First-principles data

[r²SCAN] monoclinic Nb22 S6 Se5 in C2/m: volume per atom = 18.1 Å³ per atom
[r2SCAN+rVV10] triclinic C22H12MnO8 in P-1: volume per atom = 9.6 Å³ per atom [experimental value: volume = 10.54 Å³/atom (298 K, diffraction)]
[r²SCAN] hexagonal Cd4 Pt1 Sr1 in P-6m2: volume per atom = 23.3 Å³ per atom
[rev-vdW-DF2] rhombohedral Sb3 Te2 in R-3m: volume per atom = 31.6 Å³ per atom
[HSE06] orthorhombic As3 Ga5 P2 in Imm2: volume per atom = 21.9 Å³ per atom
[r²SCAN] rhombohedral Cu3 S3 Ta1 Te1 in R3m: volume per atom = 22.1 Å³ per atom
[AM05] chromium germanium carbide MAX phase: volume per atom = 10.8 Å³ per atom
[vdW-DF3-opt1] rhombohedral Pb2 Te3 in R-3m: volume per atom = 33.3 Å³ per atom
[LDA] Y2Mn3Ni in R-3m: volume per atom = 14.4 Å³ per atom
[PET-OMat-S (machine-learned potential)] orthorhombic Fe1 Sc6 Zn5 in Immm: volume per atom = 18.1 Å³ per atom
[r2SCAN+rVV10] tetragonal Br5 K1 Sn2 in I4/mcm: volume per atom = 30.8 Å³ per atom
[rSCAN] triclinic Al1 Ga1 S1 Se1 Te1 in P1, -0.5% biaxial strain in the (100) plane: volume per atom = 26.5 Å³ per atom